| Crystal | Space group | System | Theory | Remark | Result | experiment |
|---|---|---|---|---|---|---|
| Ca2ScCrO6 | P2_1/c | - | r²SCAN+U shifted to the HSE06 gap | - | refractive index (589 nm, nearly ⊥ ab plane) 3.14; index of refraction along b at a wavelength of 589 nm 3.19; RI at 589 nm (vibration direction 8° from a) 3.53 | - |
| CuCr2Se4 | Fd-3m | - | r2SCAN | - | max. atomic moment 2.86 Bohr magnetons; μ_0M 0.44 T; absolute DOS spin polarization at E_F 52 %; energy by which FM order is favored over the best competing order 38 meV per magnetic atom | ordered moment = 2.3179 μB (spinel, for Cr, 298 K, B site), saturation moment per atom = 0.68 μB (5 K, magnetometry) |
| GeTeBr | C2/m | - | r²SCAN+rVV10 | - | V_zz at the Ge nucleus -5.57 ×10²¹ V/m²; asymmetry parameter of the electric field gradient at Ge 0.47; Ge NQCC (absolute value) 26.4 MHz; position of the highest-frequency peak in the germanium NQR spectrum 4.32 MHz; V_zz at the Te nucleus 51.9 ×10²¹ V/m²; asymmetry parameter of the electric field gradient at Te 0.18 | - |
| Cs5K3S2Se2 | Cm | -1.2% uniaxial strain parallel to [100] | r2SCAN | - | strain energy 0.239 meV atom⁻¹; uniaxial stress (tension positive) -0.147 GPa | - |
| Sr3CoN3 | P63/m | - | HSE06 | - | computed bandgap energy 1.14 eV | - |
| TaNbCTe2 | P3m1 | - | HSE06 | - | computed energy gap including spin-orbit interaction 0.00 eV | - |
| CoTiO3 (cobalt titanium trioxide) | R-3 | - | r²SCAN+D4 | - | Co spin moment 2.52 Bohr magnetons | ordered moment = 3.08 μB (for Co, at 1.5 K, by neutron diffraction, on a powder) |
| 2H-stannic sulfide | P-3m1 | - | rev-vdW-DF2 | - | frequency of the lowest Γ-point optical mode (negative values denote imaginary frequencies) 194.2 cm^-1; mean κ_lat (T = 300 K) 9.310 W/mK; phonon thermal conductivity κ_ph in the plane normal to c at 300 K 12.82 W/mK; average lattice thermal conductivity of the isotopically pure crystal at 300 K 9.493 W/mK | SnS2 (P-3m1): thermal conductivity = 3.45 W/(m K) (nanostructure, 16 nm, in the basal plane, 295 K, microfabricated thermoelectric measurement platform) |
| HfZrO4 (hafnium zirconate) | P-4m2 | - | r2SCAN | - | weight gain in the first step of silicon uptake 16.8 % | - |
| CoGaAlS4 | P4_122 | - | HSE06 | - | computed min. direct gap 2.27 eV | - |
| B2NP | Pmc2_1 | - | r²SCAN0 | - | computed bandgap energy 2.73 eV | - |
| CaMg2Se3 | P-3m1 | - | PBEsol | - | ε(0) 15.5 | - |
| Ni2FeAsO6 | R3 | - | r²SCAN+U | - | in-plane electron effective mass m*_ab 8.2 mₑ | - |
| C3H4N4O | P21/c | - | r²SCAN+rVV10 | - | mean atomic volume 8.7 A^3/atom | volume = 9.48 Å³/atom (298 K, diffraction) |
| Sc8CuC4 | I4/m | - | r2SCAN | - | ε_2^inter(3 eV) 9.7; ε_2^inter(5 eV) 7.1 | - |
| zinc-blende CdS | F-43m | interstitial Mo | DD-RSH-CAM | further charges may be stable | lattice relaxation energy for electron capture by the +3 charge state 0.62 eV; 300 K emission peak width (FWHM) for capture of a CBM electron by the +3 charge state 0.44 eV | - |